Calculated properties

Task: estimate the r2SCAN+U result for Li2EuGeS4 (I-42m, No. 121).
Answer: slowest spin-wave velocity vsw 0.23 km/s

Task: estimate the strained cells' stresses (r2SCAN) result for AgCuMgGeTe4 (I-4, No. 82) (temperature: 900, bands: hse06, carriers: holes, doping: 19).
Answer: longitudinal elastic modulus (AMSET input) 69 GPa

Q: What does DFT (r2SCAN) give for L12 Cu3Au?
A: The heat of formation is -0.05 eV per atom.
As measured, it has a formation enthalpy of -28.45 kJ/mol (quoted from Orr).

Task: estimate the r2SCAN+rVV10 and r2SCAN result for SrBr2·6H2O (P321, No. 150).
Answer: elastic modulus c11 41.0 GPa, elastic modulus c12 25.4 GPa, elastic modulus c13 13.2 GPa, elastic modulus c33 32.6 GPa, elastic modulus c44 10.4 GPa and elastic modulus c14 -0.7 GPa

Q: What does r2SCAN+rVV10 give for the TmIn3 (100)/Rb2PbCl6 (100) interface?
A: The closest atomic contact across the interface is 2.63 Å and the interface dipole potential is -0.77 eV.

Task: estimate the r2SCAN+rVV10 result for the MoSe2 (0001)/KGa3 (110) interface.
Answer: work of separation (WoS) 0.39 J m-2, closest atomic contact across the interface 3.15 Å and interface dipole potential 1.39 eV

Q: What does DFT (r2SCAN) give for VOF3 (P41)?
A: The hull distance is 11 meV atom⁻¹, the cohesive energy (E_coh) is 4.89 eV per atom and the ρ is 3.34 g/cm^3.
In experiments on VOF3 (phase not stated), the density is 2.459 g/cm³ (293 K, pycnometry).

Task: estimate the DFT (r2SCAN) result for Ti2Ni-type Mg2Pd.
Answer: rate of change of the top mode's frequency with pressure 7.8 cm-1/GPa, Grüneisen parameter γi of the highest-wavenumber mode 1.90, min. Grüneisen γ (modes ≥ 50 cm-1) 0.7 and bulk modulus B 75 GPa

Q: What does hybrid DFT (HSE06) give for VMoB3 (Amm2) (1 + 1 superlattice)?
A: The computed bandgap is 0.00 eV.

Q: What does hybrid DFT (HSE06) give for NbS4I (C2/c, No. 15)?
A: The computed bandgap is 0.00 eV.

Q: What does revPBE+D3 give for rhombohedral Bi2Te3 (R-3m)?
A: The heat of formation is -0.23 eV per atom.
Experimentally, it has a formation enthalpy of -77.38 kJ/mol (273 K, metal solution calorimetry).

Q: What does DFT (LDA) give for CsAuMnTe2 (Cmme, No. 67) (parallel magnetic moments)?
A: The net magnetic moment μ is 0.99 Bohr magnetons per atom.

Task: estimate the hybrid DFT (HSE06) result for YWO4 (Cmmm) (-3% biaxial strain in the (001) plane, other dimensions held).
Answer: lowest zone-center optical phonon frequency (negative if imaginary) -52.66 cm-1

Q: What does DFT (r2SCAN) give for RuIr2 (P-3m1) (remark: without LO-TO splitting)?
A: The highest phonon wavenumber at q = 0 (without LO–TO splitting) is 236 cm-1.

Q: What does DFT (r2SCAN) give for Co2NiSi2 (P4/mbm, No. 127)?
A: The magnitude of the Ni quadrupole coupling constant is 15.2 MHz, the maximum nickel nuclear quadrupole resonance (NQR) frequency is 7.59 MHz, the Vzz at the Si nucleus is -2.34 ×10²¹ V/m² and the EFG asymmetry (Si) is 0.69.

Q: What does DFT (r2SCAN) give for ordered AlAs0.5Sb0.5 (P-4m2, No. 115) (under uniaxial strain of -1% in the [110] direction)?
A: The lattice parameter along the a axis is 4.178 Å, the unit-cell parameter c is 5.955 Å, the ρ is 4.004 g/cm^3, the ⟨dNN⟩ is 2.534 Å, the shortest As–X distance (X in the first shell) is 2.500 Å and the first-shell As bond distance (max.) is 2.500 Å.

Q: What does DFT (r2SCAN) give for Li6OF4 (Cmcm, No. 63)?
A: The conduction-band effective mass along b is 0.76 m₀, the a-axis electron effective mass is 1.0 m₀ and the me* along c is 1.8 m₀.

Q: What does DFT (r2SCAN) give for Ta3CoB4 (Pnma, No. 62)?
A: The maximum atomic magnetic moment μ_max is 1.18 μB, the saturation magnetisation μ_0M_s is 0.00 T, the absolute spin polarisation at the Fermi level is 0.00 % and the E(lowest non-FM order) − E(FM) is -4 meV per magnetic atom.

Task: estimate the r2SCAN+U result for Ta2MoO6 (P42/mnm, No. 136).
Answer: first-neighbor distance r(Ta–O) 1.98 Å and first-neighbor distance r(Mo–O) 2.18 Å

Task: estimate the r2SCAN+rVV10 result for BaAu2AsSe4 (I222, No. 23).
Answer: As 4p orbital occupancy per atom 2.8, Se 4p orbital occupancy per atom 4.6 and Se 4p-band center vs. EF (occupied states) -3.38 eV

Q: What does BLYP give for ordered Cd0.25Zn0.75O (P-4m2, No. 115)?
A: The lowest zone-center optical phonon frequency (negative if imaginary) is 73.03 cm-1.

Q: What does DFT (r2SCAN) give for Hf2Co3Al (P63/mmc, No. 194)?
A: The largest magnetic moment from the spin density integrated over an atomic sphere is 0.49 μB.

Q: What does DFT (r2SCAN) give for ruthenium-99 Mössbauer spectra of Sc4Ru3Al (P4/mmm, No. 123)?
A: The site-averaged isomer shift δIS (rel. to Ru metal) is -0.08 mm/s.

Task: estimate the DFT (PBEsol) result for AlV4Mo5 (P4/mmm, No. 123).
Answer: computed bandgap 0.00 eV

Q: What does r2SCAN+rVV10 give for Rb2Si2S5 (C2/c, No. 15)?
A: The CBM effective mass is 1.20 m₀.

Q: What does SCAN give for MgTiN2 (R-3m, No. 166)?
A: The cell volume per atom is 9.7 Å³/atom.

Task: estimate the DD-RSH-CAM result for interstitial H in Zn4BeS5 (I-4m2).
Answer: (−1/+1) transition level above the valence band 2.63 eV and (−1/+1) transition level below the conduction band 1.83 eV

Task: estimate the DFT (r2SCAN) result for NdCrOS2 (C2/m, No. 12).
Answer: electron effective mass me* at 5° from the (001) normal 0.73 m₀, conduction-band effective mass along b 2.8 m₀ and electron effective mass at 5° from the a axis 6.0 m₀

Q: What does PET-OMAD-S (machine-learned potential) give for BeAg2GeS4 (I-42m, No. 121) (remark: without LO-TO splitting)?
A: The highest phonon wavenumber at q = 0 (without LO–TO splitting) is 550 cm-1.

Task: estimate the HSE06 with spin–orbit coupling result for holes in BiSnBS4 (P21).
Answer: Seebeck coefficient at 300 K and a carrier concentration of 1e+18 cm⁻³ 571 μV K⁻¹, Seebeck coefficient at 300 K and a carrier concentration of 1e+19 cm⁻³ 373 μV K⁻¹, Seebeck coefficient at 300 K and a carrier concentration of 1e+20 cm⁻³ 180 μV K⁻¹ and Seebeck coefficient at 300 K and a carrier concentration of 1e+21 cm⁻³ 35 μV K⁻¹

Q: What does DFT (r2SCAN) give for Pd3AuSn2 (Pmc21, No. 26)?
A: The cell volume per atom is 17.4 Å³/atom.

Q: What does DFT (r2SCAN) give for CuAgCdGeS2Te2 (C2, No. 5)?
A: The cell volume per atom is 25.5 Å³/atom.